First-principles data

With DD-r2SCANH, we obtain for KPF6 [R-3m] a computed band-gap energy of 14.82 eV. With HSEsol, we obtain for Li₂PbF₆ (lithium hexafluoroplumbate) [P-31m] a computed band-gap energy of 5.65 eV. With HSE06, we obtain for IrTlSe₃ [Cmcm] a computed band-gap energy of 0.00 eV. With HSE06, we obtain for tetragonal bismuth oxyiodide [P4/nmm] a computed band-gap energy of 2.32 eV. Measurements on BiOI (P4/nmm) find a band gap of 1.8 eV. Calculations on vacancy-ordered double perovskite cesium hexachloroplumbate(IV) with LDA yield a computed band-gap energy of 1.23 eV. Calculations on ZnNiMn [I4mm] with r²SCAN yield a computed band-gap energy of 0.00 eV. With r2SCAN+rVV10, we obtain for SnBaAg₂Se₄ [I222] a computed band-gap energy of 0.38 eV. Measurements on SnBaAg2Se4 (I222) find a band gap of 1.42 eV (298 K, diffuse reflectance). Calculations on KI [Fm-3m] (at 1 GPa) with PBEsol yield a computed band-gap energy of 4.02 eV. In the lab, KI (Fm-3m) at ambient pressure shows a band gap of 6.3 eV. With HSE06, we obtain for Nb₂LiNaO₆ [R3] a computed band-gap energy of 4.74 eV. With an optimally tuned hybrid, we obtain for Si₂ON₂ (disilicon dinitride oxide) [Cmc2₁] a computed band-gap energy of 7.96 eV. Calculations on V₂LaSrO₆ [P1] with r2SCAN+U yield a computed band-gap energy of 0.53 eV. Calculations on graphite (carbon) [P6₃/mmc] ((0001) biaxial strain, ε = +1%) with HSE03 yield a computed band-gap energy of 0.00 eV. As measured, unstrained C (graphite, P63/mmc) has a band gap of 0.0 eV (0 K). Calculations on MnRbP [P4/nmm] with r2SCAN+rVV10 yield a computed band-gap energy of 1.22 eV. With GW (G₀W₀@PBE), we obtain for cubic boron arsenide [F-43m] a computed band-gap energy of 1.79 eV. In experiments on it, the band gap is 1.82 eV (zincblende). With HSE06, we obtain for Sr2RhSbO6 [R-3] a computed band-gap energy of 2.00 eV. Calculations on Cs₂GeP₂ [Ibam] with PBE yield a computed band-gap energy of 1.14 eV. With HSE06, we obtain for SrNaSb [Pnma] a computed band-gap energy of 1.73 eV. Calculations on LiGaO2 [Pna21] with an optimally tuned hybrid with spin-orbit coupling yield a computed band-gap energy of 6.49 eV. In the lab, it shows a band gap of 5.2 eV. With AM05, we obtain for rock-salt ScN [Fm-3m] (-1.2% biaxial strain in the (001) plane) a computed band-gap energy of 0.00 eV. In the lab, unstrained ScN (Fm-3m) shows a band gap of 0.9 eV. With TPSS, we obtain for ZnHgS₂ [P3m1] ((0001) biaxial strain, ε = -3%) a computed band-gap energy of 0.00 eV. Calculations on AlRhO3 [C2/m] with GW (G₀W₀@r2SCAN) yield a computed band-gap energy of 3.33 eV. Calculations on ReSnS₂Se₂ [P3m1] ((0001) biaxial strain, ε = +0.5%) with r²SCAN yield a computed band-gap energy of 0.00 eV. With WC, we obtain for O3-ScNaO₂ a computed band-gap energy of 4.03 eV. Calculations on hilgardite-1A (Ca2B5O9Cl·H2O) [P1] with r²SCAN yield a computed band-gap energy of 5.81 eV. With HSE06, we obtain for magnesite (MgCO3) [R-3c] a computed band-gap energy of 7.19 eV. With HSE06, we obtain for Cd₄RbAs₃ [P4/mmm] a computed band-gap energy of 0.64 eV. Calculations on GaBiO₃ [R3c] with HSE06 yield a computed band-gap energy of 4.26 eV. Calculations on CaO₂ (calcium peroxide) [I4/mmm] with HSE06 yield a computed band-gap energy of 5.04 eV. Calculations on SnCaBa [P6₃/mmc] with HSE06 yield a computed band-gap energy of 0.00 eV. Calculations on V₂NaKO₆ [C2/c] with HSE06 yield a computed band-gap energy of 4.87 eV. With r²SCAN, we obtain for SnS (tin monosulfide) [R3] a computed band-gap energy of 1.85 eV. As measured, SnS (Pnma) has a band gap of 1.01 eV (powder, diffuse reflectance spectroscopy). Calculations on Sr2ZnN2 [I4/mmm] (+1.5% biaxial strain in the (001) plane) with HSE06@PBE yield a computed band-gap energy of 1.76 eV.